Simulation summary

[r2SCAN] Zn4MnSe5 (R3m): isochoric heat capacity (50 K) = 84 J/(mol K), isochoric heat capacity (100 K) = 166 J/(mol K), isochoric heat capacity (200 K) = 222 J/(mol K), isochoric heat capacity (298 K) = 237 J/(mol K), isochoric heat capacity (600 K) = 246 J/(mol K), isochoric heat capacity (1000 K) = 248 J/(mol K)
[r2SCAN] xenotime-type holmium arsenate (HoAsO4): isochoric heat capacity (50 K) = 18.0 J/(mol K), isochoric heat capacity (100 K) = 49.8 J/(mol K), isochoric heat capacity (200 K) = 88.8 J/(mol K), isochoric heat capacity (298 K) = 109.8 J/(mol K), isochoric heat capacity (600 K) = 135.6 J/(mol K), isochoric heat capacity (1000 K) = 144.0 J/(mol K)
[r2SCAN] double perovskite lanthanum magnesium titanate (La2MgTiO6): isochoric heat capacity (50 K) = 31 J/(mol K), isochoric heat capacity (100 K) = 82 J/(mol K), isochoric heat capacity (200 K) = 159 J/(mol K), isochoric heat capacity (298 K) = 198 J/(mol K), isochoric heat capacity (600 K) = 234 J/(mol K), isochoric heat capacity (1000 K) = 244 J/(mol K)
[r2SCAN+U] La3MoO6 (R-3): isochoric heat capacity (50 K) = 38 J/(mol K), isochoric heat capacity (100 K) = 100 J/(mol K), isochoric heat capacity (200 K) = 178 J/(mol K), isochoric heat capacity (298 K) = 211 J/(mol K), isochoric heat capacity (600 K) = 239 J/(mol K), isochoric heat capacity (1000 K) = 245 J/(mol K)
[r2SCAN+U] La2BiNiO6 (P2_1/c): isochoric heat capacity (50 K) = 46 J/(mol K), isochoric heat capacity (100 K) = 110 J/(mol K), isochoric heat capacity (200 K) = 186 J/(mol K), isochoric heat capacity (298 K) = 216 J/(mol K), isochoric heat capacity (600 K) = 240 J/(mol K), isochoric heat capacity (1000 K) = 246 J/(mol K)
[r2SCAN+U] Mg2Mn(PO4)2 (P2_1/c): isochoric heat capacity (50 K) = 26 J/(mol K), isochoric heat capacity (100 K) = 82 J/(mol K), isochoric heat capacity (200 K) = 164 J/(mol K), isochoric heat capacity (298 K) = 213 J/(mol K), isochoric heat capacity (600 K) = 282 J/(mol K), isochoric heat capacity (1000 K) = 307 J/(mol K)
[r2SCAN] cation-ordered wurtzite Zn3WN4: isochoric heat capacity (50 K) = 28.0 J/(mol K), isochoric heat capacity (100 K) = 70.4 J/(mol K), isochoric heat capacity (200 K) = 120.8 J/(mol K), isochoric heat capacity (298 K) = 149.6 J/(mol K), isochoric heat capacity (600 K) = 183.2 J/(mol K), isochoric heat capacity (1000 K) = 192.8 J/(mol K)
[r2SCAN] double perovskite Sr2ScTaO6 (P2_1/c): isochoric heat capacity (50 K) = 38 J/(mol K), isochoric heat capacity (100 K) = 95 J/(mol K), isochoric heat capacity (200 K) = 167 J/(mol K), isochoric heat capacity (298 K) = 201 J/(mol K), isochoric heat capacity (600 K) = 234 J/(mol K), isochoric heat capacity (1000 K) = 244 J/(mol K)
[r2SCAN+rVV10] Ag3NbS4 (P-43m): isochoric heat capacity (50 K) = 66.4 J/(mol K), isochoric heat capacity (100 K) = 116.0 J/(mol K), isochoric heat capacity (200 K) = 164.8 J/(mol K), isochoric heat capacity (298 K) = 182.4 J/(mol K), isochoric heat capacity (600 K) = 195.2 J/(mol K), isochoric heat capacity (1000 K) = 197.6 J/(mol K)
[r2SCAN] ordered BeTe0.75Se0.25 (P-4m2): isochoric heat capacity (50 K) = 11.0 J/(mol K), isochoric heat capacity (100 K) = 21.2 J/(mol K), isochoric heat capacity (200 K) = 34.4 J/(mol K), isochoric heat capacity (298 K) = 41.0 J/(mol K), isochoric heat capacity (600 K) = 47.4 J/(mol K), isochoric heat capacity (1000 K) = 49.0 J/(mol K)
[r2SCAN+rVV10] chromium(II) hydrazinium sulfate (Cr(N2H5)2(SO4)2) (P-1): isochoric heat capacity (50 K) = 50 J/(mol K), isochoric heat capacity (100 K) = 120 J/(mol K), isochoric heat capacity (200 K) = 212 J/(mol K), isochoric heat capacity (298 K) = 278 J/(mol K), isochoric heat capacity (600 K) = 410 J/(mol K), isochoric heat capacity (1000 K) = 495 J/(mol K)
[r2SCAN] IrPSe (Pca2_1): isochoric heat capacity (50 K) = 10.2 J/(mol K), isochoric heat capacity (100 K) = 32.1 J/(mol K), isochoric heat capacity (200 K) = 56.1 J/(mol K), isochoric heat capacity (298 K) = 65.1 J/(mol K), isochoric heat capacity (600 K) = 72.3 J/(mol K), isochoric heat capacity (1000 K) = 73.8 J/(mol K)
[r2SCAN] strontium chlorophosphate (Sr5(PO4)3Cl) (P6_3/m): isochoric heat capacity (50 K) = 88 J/(mol K), isochoric heat capacity (100 K) = 204 J/(mol K), isochoric heat capacity (200 K) = 315 J/(mol K), isochoric heat capacity (298 K) = 378 J/(mol K), isochoric heat capacity (600 K) = 468 J/(mol K), isochoric heat capacity (1000 K) = 500 J/(mol K)
[r2SCAN] CaIr2O6 (Pnma): isochoric heat capacity (50 K) = 20.7 J/(mol K), isochoric heat capacity (100 K) = 63.9 J/(mol K), isochoric heat capacity (200 K) = 134.1 J/(mol K), isochoric heat capacity (298 K) = 171.9 J/(mol K), isochoric heat capacity (600 K) = 208.8 J/(mol K), isochoric heat capacity (1000 K) = 218.7 J/(mol K)
[r2SCAN+U] PbMn(SO4)2 (P4_32_12): isochoric heat capacity (50 K) = 58 J/(mol K), isochoric heat capacity (100 K) = 110 J/(mol K), isochoric heat capacity (200 K) = 166 J/(mol K), isochoric heat capacity (298 K) = 202 J/(mol K), isochoric heat capacity (600 K) = 259 J/(mol K), isochoric heat capacity (1000 K) = 282 J/(mol K)
[r2SCAN+rVV10] BeCdSn2As4 (I-4): isochoric heat capacity (50 K) = 63.2 J/(mol K), isochoric heat capacity (100 K) = 120.0 J/(mol K), isochoric heat capacity (200 K) = 167.2 J/(mol K), isochoric heat capacity (298 K) = 182.4 J/(mol K), isochoric heat capacity (600 K) = 195.2 J/(mol K), isochoric heat capacity (1000 K) = 197.6 J/(mol K)
[r2SCAN] rubidium hexafluoroarsenate (RbAsF6) (R-3): isochoric heat capacity (50 K) = 55.2 J/(mol K), isochoric heat capacity (100 K) = 85.6 J/(mol K), isochoric heat capacity (200 K) = 132.0 J/(mol K), isochoric heat capacity (298 K) = 158.4 J/(mol K), isochoric heat capacity (600 K) = 186.4 J/(mol K), isochoric heat capacity (1000 K) = 194.4 J/(mol K); vs measured: heat capacity = 173.8 J/(mol K) (298.15 K, adiabatic calorimetry)
[r2SCAN] Cu6GeNbS8 (P6_3mc): isochoric heat capacity (50 K) = 98 J/(mol K), isochoric heat capacity (100 K) = 211 J/(mol K), isochoric heat capacity (200 K) = 323 J/(mol K), isochoric heat capacity (298 K) = 360 J/(mol K), isochoric heat capacity (600 K) = 389 J/(mol K), isochoric heat capacity (1000 K) = 395 J/(mol K)
[r2SCAN+rVV10] CuAlCOCl4 (P-1): isochoric heat capacity (50 K) = 65.6 J/(mol K), isochoric heat capacity (100 K) = 110.4 J/(mol K), isochoric heat capacity (200 K) = 153.6 J/(mol K), isochoric heat capacity (298 K) = 170.4 J/(mol K), isochoric heat capacity (600 K) = 186.4 J/(mol K), isochoric heat capacity (1000 K) = 192.8 J/(mol K)
[r2SCAN+rVV10] Pb2CdI6 (P-31m): isochoric heat capacity (50 K) = 160.2 J/(mol K), isochoric heat capacity (100 K) = 204.3 J/(mol K), isochoric heat capacity (200 K) = 218.7 J/(mol K), isochoric heat capacity (298 K) = 222.3 J/(mol K), isochoric heat capacity (600 K) = 224.1 J/(mol K), isochoric heat capacity (1000 K) = 224.1 J/(mol K)
[r2SCAN] FrLaF4 (Pnma): isochoric heat capacity (50 K) = 41.4 J/(mol K), isochoric heat capacity (100 K) = 85.8 J/(mol K), isochoric heat capacity (200 K) = 125.4 J/(mol K), isochoric heat capacity (298 K) = 137.4 J/(mol K), isochoric heat capacity (600 K) = 146.4 J/(mol K), isochoric heat capacity (1000 K) = 148.8 J/(mol K)
[r2SCAN] Fe6Si2B (P-62m): isochoric heat capacity (50 K) = 24.3 J/(mol K), isochoric heat capacity (100 K) = 86.4 J/(mol K), isochoric heat capacity (200 K) = 161.1 J/(mol K), isochoric heat capacity (298 K) = 190.8 J/(mol K), isochoric heat capacity (600 K) = 215.1 J/(mol K), isochoric heat capacity (1000 K) = 221.4 J/(mol K)
[r2SCAN+U] NiPdF6 (R-3): isochoric heat capacity (50 K) = 24.0 J/(mol K), isochoric heat capacity (100 K) = 71.2 J/(mol K), isochoric heat capacity (200 K) = 132.0 J/(mol K), isochoric heat capacity (298 K) = 160.8 J/(mol K), isochoric heat capacity (600 K) = 188.0 J/(mol K), isochoric heat capacity (1000 K) = 195.2 J/(mol K)
[r2SCAN+U] AlVMoO6 (P42nm): isochoric heat capacity (50 K) = 12.6 J/(mol K), isochoric heat capacity (100 K) = 46.8 J/(mol K), isochoric heat capacity (200 K) = 118.8 J/(mol K), isochoric heat capacity (298 K) = 160.2 J/(mol K), isochoric heat capacity (600 K) = 204.3 J/(mol K), isochoric heat capacity (1000 K) = 216.9 J/(mol K)